Calculated properties

KLiTiSe$_{3}$ (potassium lithium titanium selenide) (C2/c) was studied in r²SCAN+rVV10 shifted to the HSE06 gap, where its refractive index at long wavelengths equals 2.61, its electronic permittivity equals 6.83, its refractive index at 589 nm equals 3.13, its birefringence at long wavelengths equals 0.344, its birefringence at 589 nm equals 1.311 and its onset of direct absorption at 1 per μm equals 1.54 eV.

delta-BiBO was studied in r²SCAN shifted to the HSE06 gap with spin–orbit coupling, where its refractive index at long wavelengths equals 2.04, its electronic permittivity equals 4.18, its refractive index at 589 nm equals 2.09, its birefringence at long wavelengths equals 0.033, its birefringence at 589 nm equals 0.040 and its Abbe number equals 28. As measured, BiB3O6 (C2) has a refractive index of 1.757 (single crystal, at 1064 nm, least principal value, 298 K). As measured, BiB3O6 (monoclinic, C2) has an electronic permittivity of 3.3 (single crystal, along c, 300 K, polarized IR reflectivity).

Within r²SCAN+U shifted to the HSE06 gap, FeV$_{4}$O$_{12}$ (iron vanadium oxide) (P1) is found to have a refractive index at long wavelengths of 2.13, an electronic permittivity of 4.52, a refractive index at 589 nm of 2.23, a birefringence at long wavelengths of 0.179, a birefringence at 589 nm of 0.231 and an onset of direct absorption at 1 per μm of 2.85 eV.

C6H10BaNiO11 (Cc) was studied in r²SCAN+U+rVV10 shifted to the HSE06 gap, where its refractive index at long wavelengths equals 1.60, its electronic permittivity equals 2.56, its refractive index at 589 nm equals 1.62, its birefringence at long wavelengths equals 0.103, its birefringence at 589 nm equals 0.110 and its Abbe number equals 55.

Ba$_{2}$BiUS$_{6}$ (barium bismuth uranium sulfide) (C2/m) was studied in r²SCAN+rVV10 shifted to the HSE06 gap, where its refractive index at long wavelengths equals 2.65, its electronic permittivity equals 7.01, its refractive index at 589 nm equals 2.94, its birefringence at long wavelengths equals 0.045, its birefringence at 589 nm equals 0.034 and its onset of direct absorption at 1 per μm equals 2.55 eV.

Within r²SCAN+rVV10 shifted to the HSE06 gap, zinc hexathiohypodiphosphate (R-3) is found to have a refractive index at long wavelengths of 2.51, an electronic permittivity of 6.28, a refractive index at 589 nm of 2.63, a birefringence at long wavelengths of 0.339, a birefringence at 589 nm of 0.402 and a Abbe number of 17.

CaAgCrF$_{6}$ (calcium silver chromium fluoride) (P-31c) was studied in r²SCAN+U shifted to the HSE06 gap, where its refractive index at long wavelengths equals 1.53, its electronic permittivity equals 2.35, its refractive index at 589 nm equals 1.55, its birefringence at long wavelengths equals 0.028, its birefringence at 589 nm equals 0.029 and its Abbe number equals 54.

Within r²SCAN+rVV10 shifted to the HSE06 gap, K2ZnPo2 (Ibam) is found to have a refractive index at long wavelengths of 2.42, an electronic permittivity of 5.84, a refractive index at 589 nm of 2.82, a birefringence at long wavelengths of 0.142, a birefringence at 589 nm of 0.182 and an onset of direct absorption at 1 per μm of 2.09 eV.

Sr4Ti5Si4O22 (C2/m) was studied in r²SCAN shifted to the HSE06 gap, where its refractive index at long wavelengths equals 1.94, its electronic permittivity equals 3.78, its refractive index at 589 nm equals 1.99, its birefringence at long wavelengths equals 0.101, its birefringence at 589 nm equals 0.115 and its Abbe number equals 27.

Within r²SCAN shifted to the HSE06 gap with spin–orbit coupling, half-Heusler HfNiPb is found to have a refractive index at long wavelengths of 4.51, an electronic permittivity of 20.3, a refractive index at 589 nm of 4.87, an onset of direct absorption at 1 per μm of 1.08 eV, a theoretical onset above band gap of 0.82 eV and an onset of direct absorption at 10 per μm of 1.34 eV.

Within r²SCAN+U+rVV10 shifted to the HSE06 gap, SrMnCl$_{4}$ (strontium manganese chloride) (I4$_{1}$/amd) is found to have a refractive index at long wavelengths of 1.66, an electronic permittivity of 2.75, a refractive index at 589 nm of 1.68, a birefringence at long wavelengths of 0.043, a birefringence at 589 nm of 0.047 and a Abbe number of 43.

Na2CrO4 (Cmcm) was studied in r²SCAN shifted to the HSE06 gap, where its refractive index at long wavelengths equals 1.88, its electronic permittivity equals 3.55, its refractive index at 589 nm equals 1.95, its birefringence at long wavelengths equals 0.017, its birefringence at 589 nm equals 0.020 and its Abbe number equals 18. When it is measured, the refractive index is 1.765 (powder, at 589 nm, least principal value, grain immersion in white light).